Simulation summary

[r²SCAN] Cs2Li2SiO4 [P-1, #2], temperature: 300 K: phonon frequency below which 50% of the heat is carried = 36 cm-1, phonon frequency below which 90% of the heat is carried = 203 cm-1
[r²SCAN] LaCr6S8 (10-11) surface [R-3, #148], terminated by half a plane of La, with S beneath: WF = 3.53 eV
[HSE] ordered Mg0.5Zn0.5O [I-42d, #122]: computed band gap = 3.76 eV [measured: Mg0.5Zn0.5O (alloy, P63mc): band gap 4.5 eV (film)]
[r²SCAN] Na3Ca3GaP4 [P63mc]: V/N = 23.1 A^3/atom [measured: volume 23.31 Å³/atom (200 K, diffraction)]
[HISS] ordered AsSeBr0.75Cl0.25 [Cm, #8]: computed band gap = 1.79 eV
[r²SCAN] BaPtSi (111) surface [P2_13, #198], Ba-terminated, with Si beneath: WF = 3.02 eV
[r²SCAN] MgTa5C6 [C2/m, #12]: elastic tensor component C44 = 239 GPa, elastic tensor component C55 = 237 GPa, elastic tensor component C66 = 223 GPa, elastic tensor component C15 = -27.7 GPa, elastic tensor component C25 = 32.4 GPa, elastic tensor component C35 = -1.5 GPa
[r²SCAN] Co3Ge2Si [P1, #1]: ħω_p = 0.92 eV, square root of the mean-square Fermi velocity = 1.39 ×10⁵ m/s, ρ0λ product = 93.8 ×10⁻¹⁶ Ω m², min. plasma freq. = 0.89 eV, ωp,max = 0.94 eV, resistivity scaling figure of merit ρλ for the best axis = 88.8 ×10⁻¹⁶ Ω m²
[r²SCAN with HSE06 band edges] MgGeO3 ilmenite, Fe dopant on a Mg site: trap depth Ec − Et (3+/2+) = 5.14 eV, trap level Et − Ev (2+/1+) = 0.93 eV, trap depth Ec − Et (2+/1+) = 5.01 eV, trap level Et − Ev (1+/0) = 3.48 eV, trap depth Ec − Et (1+/0) = 2.45 eV
[r²SCAN+rVV10 with HSE06 band edges] Sb(0001)/CaZrO3(001): n-type Schottky barrier height = 2.81 eV
[r²SCAN+rVV10 with HSE06 band edges] P21/m Ta2Se3(10-1) on P21/m TiS3(001) (remark: this method failed a lab check: a barrier's change between two metals on one substrate): n-type Schottky barrier height = 0.29 eV, p-type Schottky barrier height = 0.79 eV
[r²SCAN] Ti3CoZn2 [P4/mmm]: cobalt electric field gradient (Vzz) = -0.26 ×10²¹ V/m², (Vxx − Vyy)/Vzz at the Co site = 0.00, magnitude of the Co quadrupole coupling constant = 2.62 MHz, maximum cobalt nuclear quadrupole resonance (NQR) frequency = 0.561 MHz, zinc electric field gradient (Vzz) = -1.16 ×10²¹ V/m², (Vxx − Vyy)/Vzz at the Zn site = 0.00
[r²SCAN+U] CoFeP2O7 [P1, #1]: shear modulus μ = 53.8 GPa, Young's modulus E = 141 GPa, Poisson's coefficient ν = 0.31, mass density = 3.96 g/cm3, bulk modulus = 113 GPa, AU = 1.4
[r²SCAN] AgZn2AlO4 [I-42m, #121], temperature: 600 K: percentage ratio of third-order to harmonic forces under classical thermal sampling = 28, 100 × τ_4ph⁻¹/τ_total⁻¹ for heat-carrying modes = 34, percent of lattice heat conduction due to interband phonon tunneling = 19
[r²SCAN+U] Tl3Cd2VF9 [P-3m1]: magnetic moment = 0.20 μB per atom
[GGA-PBEsol] ScNiC2 (100) surface [P4/nmm, #129], 6.7 Å thick film: WF = 3.90 eV
[r²SCAN] MnPt2Ga2 [Pmmn, #59]: ⟨q_Bader⟩(Mn) = 0.98 e, ⟨q_Bader⟩(Pt) = -1.15 e, ⟨q_Bader⟩(Ga) = 0.67 e
[r²SCAN shifted to the HSE06 gap] Rb2BiMg3F12 [R-3m, #166]: coefficient of direct absorption for 589 nm light = 0.00 per μm
[r²SCAN + spin-orbit coupling] α-Ga4GeO8, p-type transport (remark: The holes are so heavy that they may hop rather than move in bands, which the calculation assumes): S (900 K, doping 1e+18 cm⁻³) = 812 μV/K, S (900 K, doping 1e+19 cm⁻³) = 613 μV/K, S (900 K, doping 1e+20 cm⁻³) = 415 μV/K, S (900 K, doping 1e+21 cm⁻³) = 219 μV/K
[r²SCAN] IrPt5 [C2/m, #12]: Im ε_inter at ħω = 0.5 eV = 228, Im ε_inter at ħω = 0.75 eV = 90, Im ε_inter at ħω = 1 eV = 54, Im ε_inter at ħω = 1.25 eV = 40, Im ε_inter at ħω = 1.5 eV = 33, Im ε_inter at ħω = 2 eV = 23
[DD-RSH-CAM] Sr2MgMoO6 [P-1, #2], H dopant on an O site (site 1 of 3), 1 of 24 replaced (remark: doubtful: the run may have ended in a false, metastable or unconverged electronic or spin state): computed largest spacing between adjacent energy levels near the Fermi level = 3.671 eV, computed E_LUMO − E_HOMO = 0.000 eV, largest atomic spin magnetic moment = 0.279 Bohr magnetons [measured: undoped Sr2MgMoO6 (P-1): optical gap 2.7 eV (at room temperature, from the onset of optical absorption)]
[r²SCAN] Co4AlS8 [F-43m, #216]: average QTAIM atomic volume of Co = 9.2 Å^3, average QTAIM atomic volume of Al = 5.5 Å^3, average QTAIM atomic volume of S = 21.8 Å^3
[r²SCAN+rVV10] ilmenite-type TlSbO3 [R-3]: one-dimensional rms displacement of Tl atoms at 298 K = 0.129 Å, one-dimensional rms displacement of Sb atoms at 298 K = 0.094 Å, one-dimensional rms displacement of O atoms at 298 K = 0.112 Å
[r²SCAN+rVV10] BaPdPtSb2 [I4/mmm]: ΔEf = -0.88 eV per atom
[r²SCAN] HfPtGe [Pnma, #62]: density of states at the Fermi level = 0.050 per eV per atom
[r²SCAN] Ag5AuSn2 [Pbam, #55]: ħω_p = 7.10 eV, square root of the mean-square Fermi velocity = 11.1 ×10⁵ m/s, ρ0λ product = 11.2 ×10⁻¹⁶ Ω m², min. plasma freq. = 7.03 eV, ωp,max = 7.20 eV, resistivity scaling figure of merit ρλ for the best axis = 10.6 ×10⁻¹⁶ Ω m²
[r²SCAN] BiAl(BO3)2 [C2, #5]: ratio of bulk modulus to shear modulus = 1.45, longitudinal elastic wave velocity (vl) = 3.61 km s⁻¹, transverse acoustic velocity = 2.16 km s⁻¹, average sound velocity = 2.39 km s⁻¹, Debye temperature = 299 K, minimum lattice thermal conductivity = 0.78 W m⁻¹ K⁻¹
[r²SCAN] BiSb [R3m, #160]: V/N = 34.2 A^3/atom
[r²SCAN+U+rVV10] Tl3Mn2Cl2F5 [I4/mmm, #139]: ΔEf = -2.18 eV per atom
[r²SCAN] NdAsO4 [P21/c]: V/N = 13.3 A^3/atom
[PET-OMat-S (machine-learned potential)] ScTiCu4Al2 [P4/mmm, #123]: lowest optical phonon frequency at Γ (imaginary shown as negative) = 63.75 cm-1
[r²SCAN + spin-orbit coupling] MgMoO4·H2O [P-1], holes (remark: The holes are so heavy that they may hop rather than move in bands, which the calculation assumes): S (900 K, doping 1e+18 cm⁻³) = 876 μV/K, S (900 K, doping 1e+19 cm⁻³) = 678 μV/K, S (900 K, doping 1e+20 cm⁻³) = 480 μV/K, S (900 K, doping 1e+21 cm⁻³) = 281 μV/K